Simulation summary

formula & space group & system & expt. & method & remark & result \\
\hline
Ag$_5$Ba$_{12}$Pt$_2$ & C2/m & - & - & r²SCAN & - & plasma energy ħω_p 1.56 eV; RMS Fermi velocity 2.53 ×10⁵ m/s; ρ·λ 55.4 ×10⁻¹⁶ Ω m²; ħω_p,min 1.45 eV; maximum plasma frequency 1.74 eV; product of resistivity and electron mean free path along the most favourable axis 47.0 ×10⁻¹⁶ Ω m² \\
Br$_2$Cs$_6$H$_3$I & C2/m & - & - & r²SCAN+rVV10 & - & nearest-neighbour Cs–H distance 3.17 angstrom; nearest-neighbour Cs–Br distance 3.58 angstrom; nearest-neighbour Cs–I distance 3.70 angstrom \\
BiKS$_2$ & P$\bar{3}$m1 & - & BiKS2 (alloy, Fm-3m): band gap 1.23 eV (diffuse reflectance) & r²SCAN & - & theoretical lowest direct bandgap 2.065 eV \\
C$_{16}$H$_{28}$N$_2$O$_2$Zn & C2 & - & volume 8.84 Å³/atom (110 K, diffraction) & r²SCAN+rVV10 & - & volume 8.4 Å³ per atom \\
Ca$_2$MgMoO$_6$ & P2$_1$/c & - & - & r²SCAN & - & b-axis electron effective mass 1.5 m0; effective mass m$_n$* for electrons 5° away from the a axis 1.9 m0; m$_e$* (5° from c*) 2.5 m0 \\
O$_2$Zn & Pa$\bar{3}$ & +3% biaxial strain parallel to (001) & - & HSE & - & lowest Γ-point phonon frequency excluding acoustic modes (imaginary reported as negative) 121.6 1/cm \\
Sr2CaUO6 & P21/c & - & - & r²SCAN & - & stiffness coefficient c$_{11}$ 181 GPa; stiffness coefficient c$_{12}$ 81.5 GPa; stiffness coefficient c$_{13}$ 74.5 GPa; stiffness coefficient c$_{22}$ 184 GPa; stiffness coefficient c$_{23}$ 70.3 GPa; stiffness coefficient c$_{33}$ 170 GPa \\
Cs$_3$I$_5$In$_2$ & C2/m & - & - & GGA-PBEsol & - & lowest Γ-point phonon frequency excluding acoustic modes (imaginary reported as negative) 27.57 1/cm \\
Fe5SiB2 & I4/mcm & at 300 K & - & r²SCAN & - & upper cut-off frequency enclosing 50% of the integrated spectral thermal conductivity κ(ω) 106 1/cm; upper cut-off frequency enclosing 90% of the integrated spectral thermal conductivity κ(ω) 220 1/cm \\
vertical TiNBr/HfSe$_3$ heterostructure of monolayers & - & - & - & r²SCAN+rVV10 & unreliable, as it has next to no gap & interlayer binding energy per unit area 13.1 meV/Å²; interlayer separation 3.51 angstrom; interface dipole Δ -0.0189 eV \\
GeIrZr & Pnma & 193Ir Mössbauer spectroscopy & - & r²SCAN & - & Ir isomer shift relative to Ir metal -0.20 mm/s \\
CaGaGe & Pnma & - & - & r²SCAN & - & unscreened Drude plasma frequency ħω_p 3.66 eV; smallest principal value of unscreened ħω_p 2.41 eV; energy of the lowest plasmon mode 13.80 eV; opaque-surface solar absorptance α$_{sol}$ 46 %; light transmittance τ$_v$ of a 10 nm layer 22 %; width of the hyperbolic region 0.00 eV \\
F$_6$Rb$_3$Sb & R3 & - & - & r²SCAN & doubtful & effective mass of electrons 2.05 m0 \\
MnCrS4 & P2/m & - & - & r²SCAN+rVV10 & - & unscreened Drude plasma frequency ħω_p 2.58 eV; smallest principal value of unscreened ħω_p 2.31 eV; energy of the lowest plasmon mode 7.06 eV; opaque-surface solar absorptance α$_{sol}$ 61 %; light transmittance τ$_v$ of a 10 nm layer 41 %; width of the hyperbolic region 0.00 eV \\
ClEuF & P4/nmm & uniaxial strain ε = +1% along [001] & - & HSE & - & max. atomic spin moment m$_s$ 6.726 Bohr magnetons \\
Co6O7 & C2/m & - & - & r²SCAN+U+rVV10 & - & mass density 5.81 g/cc \\
MnO$_{16}$P$_4$Sn$_3$ & Pm & - & - & r²SCAN+U & - & volume 13.1 Å³ per atom \\
a-Ti$_{0.3333}$O$_{0.6667}$ & - & $\mathrm{In_{Ti}}$ center & - & HSE & this method missed its lab check; a learned potential made the glass & standard deviation of the vertical 0 → -1 trap level above the valence band edge, taken over sites 0.15 eV \\
CaO$_5$Te$_2$ & P2$_1$/c & - & CaO5Te2 (phase not stated): static permittivity 19.3 (ceramic, at 10 GHz) & r²SCAN & - & static k value 12.6 \\
Br$_3$Ca$_2$Cl$_4$Rb$_3$ & Immm & - & - & r²SCAN+rVV10 shifted to the HSE06 gap & - & zero-frequency electronic refractive index 1.63; electronic dielectric constant 2.67; real part of the complex refractive index at 589 nm 1.66; static electronic birefringence 0.012; double refraction for 589 nm light 0.014; V$_d$ 40 \\
CaGeMn$_2$N$_4$ & P1 & - & - & r²SCAN & - & net magnetization 0.00 μB per atom \\
FeRhIr2 & Pmm2 & - & - & r²SCAN & - & average net Bader charge per Fe atom 0.73 e; average net Bader charge per Rh atom -0.18 e; average net Bader charge per Ir atom -0.27 e \\
AlCa$_2$GaO$_5$ & Ima2 & at a temperature of 600 K & - & r²SCAN & - & 100 × F$_{cubic}$/F$_{harmonic}$ at classical thermal displacements 21; 4ph percentage of the scattering rate of heat-carrying modes 14; percentage contribution of tunneling to thermal conductivity 33 \\
Au$_6$Cu$_2$Pd & C2/m & - & - & r²SCAN & - & Im ε$_{inter}$ at ħω = 3 eV 8.6; Im ε$_{inter}$ at ħω = 5 eV 5.0 \\
Ag$_6$F$_{12}$Mo & R$\bar{3}$ & - & - & HSE & - & size of the largest magnetic moment inside any molybdenum atomic sphere 0.55 Bohr magnetons; size of the largest magnetic moment inside any silver atomic sphere 0.11 Bohr magnetons \\
Ag$_2$GeS$_3$ & Cmc2$_1$ & - & - & r²SCAN & - & Bader volume averaged over Ag sites 21.8 Å³; Bader volume averaged over Ge sites 13.5 Å³; Bader volume averaged over S sites 25.7 Å³ \\
OTi$_5$ & C2/c & - & - & r²SCAN & - & R(450 nm) 53 %; R(550 nm) 56 %; R(633 nm) 57 %; R(650 nm) 57 % \\
klebelsbergite (H$_2$O$_{10}$SSb$_4$) & - & $\mathrm{N_{O}}$ center, Wyckoff position 4a at (0.12, 0.49, 0.59), chemical potentials set by the host's decomposition phases & - & r²SCAN with HSE06 band edges & further charges may be stable & defect formation enthalpy with the Fermi energy at midgap 2.35 eV \\
Mo$_2$O$_8$ScTl & P$\bar{3}$m1 & p-type conduction & - & r²SCAN + SOC & - & Seebeck coefficient at 300 K and a carrier concentration of 1e+18 cm⁻³ 645 μV K⁻¹; Seebeck coefficient at 300 K and a carrier concentration of 1e+19 cm⁻³ 448 μV K⁻¹; Seebeck coefficient at 300 K and a carrier concentration of 1e+20 cm⁻³ 262 μV K⁻¹; Seebeck coefficient at 300 K and a carrier concentration of 1e+21 cm⁻³ 111 μV K⁻¹ \\
NiAs-type MgTe & P6$_3$/mmc & $\mathrm{Al_{Mg}}$ center, in the growth environment that most promotes this defect & - & r²SCAN+rVV10 with HSE06 band edges & further charges may be stable & defect formation enthalpy with the Fermi energy at midgap 0.42 eV \\
6R-Se$_2$Ta & - & +1% biaxial strain parallel to (0001) & - & r²SCAN+D3(BJ) & - & out-of-plane strain ε$_⊥$ for the (0001) orientation -0.406 % \\
Cd$_2$MgO$_3$ & Cc & - & - & r²SCAN & - & wavenumber ν̃ of the most intense IR line 360 1/cm; IR intensity of the most intense mode 573 km/mol; sum of infrared (IR) band intensities 3098 km/mol; maximum polar-mode LO frequency ω$_{LO}$ 586 1/cm \\